BaCe2O4 (Pnma, no. 62) by r2SCAN+U => formation energy -3.55 eV/atom
BiTh (Pm-3m, no. 221) by r2SCAN+rVV10 => states at Fermi level with spin-orbit coupling 0.60 per eV per atom
Ce2N6NpSr3 (C2/m, no. 12) by r2SCAN => formation energy -1.38 eV/atom
Mg6PdSn (P4/mmm, no. 123) by r2SCAN => states at the Fermi level 0.32 per eV per atom
AlCaCl7Ge (P3, no. 143) by r2SCAN+rVV10 => magnetic moment 0.00 μB/atom
MnAlGe (Fdd2) by r2SCAN => density 6.14 g/cm³, energy above competing phases 110 meV/atom, cohesive energy 3.67 eV/atom, states at Fermi level 0.06 per eV per atom [measured: MnAlGe (tetragonal, P4/nmm): density 5.65 g/cm³]
ScI3 (scandium iodide) (R-3, no. 148), Li at an interstitial site (Li_i), in the growth environment that most promotes this defect by r2SCAN+rVV10 with HSE06 band edges (remark: further charges may be stable) => formation energy with Fermi level in mid gap -0.83 eV
C32H34Cl4O6W2 (P-1) by r2SCAN+rVV10 => electrons per atom (filled shells, W 5d) 4.7, band centre from the valence band top (filled shells, W 5d) -3.46 eV, electrons per atom (filled shells, H 1s) 0.6, band centre from the valence band top (filled shells, H 1s) -5.76 eV, electrons per atom (filled shells, C 2p) 2.8, band centre from the valence band top (filled shells, C 2p) -5.62 eV
C2Mn2Y (P-3m1, no. 164) by r2SCAN => magnetic moment 0.00 μB/atom
Ba2CdO2I2 (C2/m) by r2SCAN+rVV10 => field gradient Vzz (Ba) 10.4 ×10²¹ V/m², field gradient's asymmetry (Ba) 0.77, quadrupole coupling size (Ba) 59.2 MHz, highest NQR line (Ba) 32.4 MHz, field gradient Vzz (Cd) -33.1 ×10²¹ V/m², field gradient's asymmetry (Cd) 0.08
Bi2BrNdO4 (P4/mmm, no. 123), Bi-site Sn (Sn_Bi), in the growth environment that most promotes this defect by r2SCAN with HSE06 band edges => formation energy with Fermi level at valence band top (charge 0) 1.53 eV, formation energy with Fermi level at valence band top (charge -1) 3.13 eV
monolayer WTe2 stacked on monolayer PdS2 by r2SCAN+rVV10 with HSE06 band edges => electron barrier from the lower sheet into the upper 0.347 eV
BaS6Sr5 (C2/m, no. 12), for T = 300 K by r2SCAN+rVV10 => lattice thermal conductivity (a) 6.7 W/(m K), lattice thermal conductivity (b) 6.4 W/(m K), lattice thermal conductivity (c) 6.9 W/(m K)
Rh2Sn(110) (Pnma, no. 62), 6.7 Å slab by HSE12 => work function 4.34 eV
amorphous InGaZnO4, Sn on In's site, mean over sites by r2SCAN (remark: the same calculation in HSE06 failed its lab check; a learned potential made the glass; only 2 of 6 sites gave a value) => transition level above valence band (+1/0) 2.53 eV, transition level above valence band (0/-1) 1.58 eV
Sr (111)/RuO2 (110) interface by r2SCAN+rVV10 (remark: this method failed its lab check) => work of separation 3.35 J/m², work of adhesion (at most twice the metal's surface energy) 0.86 J/m², contact angle 0 degrees
RhSbSc (Pnma, no. 62) by r2SCAN => mean Bader basin volume (Sc) 11.7 Å³, mean Bader basin volume (Rh) 22.1 Å³, mean Bader basin volume (Sb) 23.8 Å³
Mn2NiRh5 (Pbam) by r2SCAN => states at the Fermi level per eV per atom of its element (Mn 3d) 0.47, states at the Fermi level per eV per atom of its element (Ni 3d) 1.01, states at the Fermi level per eV per atom of its element (Rh 4d) 0.96
SiSbTe3 (P1) by r2SCAN+rVV10 => volume 29.8 Å³/atom
CuNaSe5Zr2 (Cmcm, no. 63) by r2SCAN => energy above hull 0.0 meV/atom, cohesive energy 4.59 eV/atom, density 5.09 g/cm³
K6MgO4 (P6_3mc, no. 186) by r2SCAN => highest phonon frequency 516 cm-1, highest longitudinal phonon frequency at gamma 516 cm-1, mean phonon frequency 211 cm-1, Debye temperature of the mean phonon frequency 404 K, widest phonon gap 46 cm-1, zero point energy 39.2 meV/atom
Ag2CoSc3 (Cmmm, no. 65) by PET-OMat-S (machine-learned potential) => bulk modulus 85 GPa
Bi3O7Ru (P-1, no. 2), gap: HSE06, wavelength: 193, thickness: 500 by r2SCAN => calculated Kane energy of the transition across the least direct gap 0.06 eV
B2Ho2Na2O10Te (P2_1/c, no. 14) by r2SCAN shifted to the HSE06 gap => refractive index at long wavelengths 1.75, electronic permittivity 3.07, refractive index at 589 nm 1.77, birefringence at long wavelengths 0.018, birefringence at 589 nm 0.018, Abbe number 51
full-Heusler Co2ZrGa (Fm-3m) by r2SCAN => mean Bader charge (Co) -0.65 e, mean Bader charge (Zr) 1.44 e, mean Bader charge (Ga) -0.14 e
F2OTc (Pnna, no. 52) by r2SCAN => energy above hull 76 meV/atom, cohesive energy 4.77 eV/atom, density 4.47 g/cm³
ZrTeHI (R3m) by rVV10 (remark: without LO-TO splitting) => highest zone-center phonon 881 cm-1
Fe2MnSi (Fm-3m, no. 225) by MS2 => spin moment of Fe 1.04 μB, spin moment of Mn 2.14 μB [measured: ordered moment 2.3 μB (L2_1 full Heusler, for Mn, neutron diffraction)]
Ba2CeS5Zn (Cmc2_1, no. 36) by r2SCAN+rVV10 shifted to the HSE06 gap => calculated onset above band gap 0.46 eV, onset of direct absorption at 10 per μm 2.83 eV, direct absorption at 589 nm 0.013 per μm, efficiency of an ideal solar cell 0.5 μm thick by direct absorption 12.7 %
C11H16Cl2N2OPdS (P-1, no. 2) by r2SCAN+rVV10 shifted to the HSE06 gap => onset of direct absorption at 1 per μm 3.55 eV, calculated onset above band gap 0.03 eV, onset of direct absorption at 10 per μm 3.57 eV, direct absorption at 589 nm 0.00 per μm, efficiency of an ideal solar cell 0.5 μm thick by direct absorption 1.1 %
Hf2Mg (R-3m, no. 166) by PBEsol => formation energy 0.05 eV/atom
Nb0.57Ti0.43O2.29 glass by r2SCAN+rVV10 (remark: a learned potential made the glass) => Cahill-Pohl minimum thermal conductivity at 300 K 0.94 W/(m K), Cahill-Pohl minimum thermal conductivity at high temperature 1.1 W/(m K), longitudinal speed of sound 5.14 km/s, transverse speed of sound 2.77 km/s